DFT (r2SCAN) run on Li3NiO5U (Cm) finished: formation energy = -2.48 eV/atom
DFT (PBE) run on Ba2LaO6V (Cmc2_1) finished: formation energy = -2.98 eV/atom
DFT (PBEsol) run on Nb3Re (Immm) finished: formation energy = -0.19 eV/atom
DFT (r2SCAN) run on Fe2PV (I4/mmm) finished: formation energy = -0.20 eV/atom
DFT (r2SCAN) run on Ga2O5Si (P2_1/m) finished: formation energy = -2.41 eV/atom
r2SCAN+rVV10 run on CuGaGeTe4 (I-4) finished: formation energy = -0.21 eV/atom
r2SCAN+rVV10 run on BClF3Hg3 (Cm) finished: formation energy = -1.63 eV/atom
hybrid DFT (HSE06) run on Cs2F6Hf (P-3m1) finished: formation energy = -3.58 eV/atom
DFT (r2SCAN) run on perovskite CoO3Pr (Pnma), no spin finished: formation energy = -2.49 eV/atom
r2SCAN+rVV10 run on MgTlY (P-62m) finished: formation energy = -0.46 eV/atom
DFT (r2SCAN) run on Sr3La2Al2O8(O2) (I4/mmm) finished: formation energy = -3.18 eV/atom
DFT (r2SCAN) run on InLiO6Si2 (Cc) finished: formation energy = -2.53 eV/atom
hybrid DFT (HSE06) run on LiNbO3-type MgO3Ti finished: formation energy = -3.07 eV/atom; vs experiment: MgO3Ti (R-3): formation enthalpy -1570 kJ/mol (298 K, Kubaschewski's thermochemical tables)
DFT (r2SCAN) run on Cr4GeMnSe8 (F-43m) finished: formation energy = -0.75 eV/atom
DFT (LDA) run on GaPt2Ta (Fm-3m) finished: formation energy = -0.45 eV/atom
DFT (LDA) run on Ni3Sn2Te2 (R-3m) (remark: doubtful: it includes the strain energy of another functional's geometry) finished: formation energy = -0.04 eV/atom
DFT (PBE) run on CrHOS (I4_1md) finished: formation energy = -1.04 eV/atom
PET-OMat-S (machine-learned potential) run on ordered W0.25Mo0.75 (P4/mmm) finished: formation energy = -0.01 eV/atom
DFT (r2SCAN) run on GdOSe (I4/mmm) finished: formation energy = -2.74 eV/atom
DFT (PBE) run on BrCu2F (Pmmn) finished: formation energy = -0.48 eV/atom
HSE06+D3 run on BiBr3 (R-3) finished: formation energy = -0.76 eV/atom; vs experiment: BiBr3 (P21/c): formation enthalpy -66 kcal/mol (298 K)
r2SCAN+rVV10 run on ordered Sr0.75Ca0.25O (Cmmm) finished: formation energy = -3.08 eV/atom
r2SCAN+U run on Li2Co5AlO8 (Immm) finished: formation energy = -1.75 eV/atom
revPBE run on CMoTi (P3m1) finished: formation energy = -0.49 eV/atom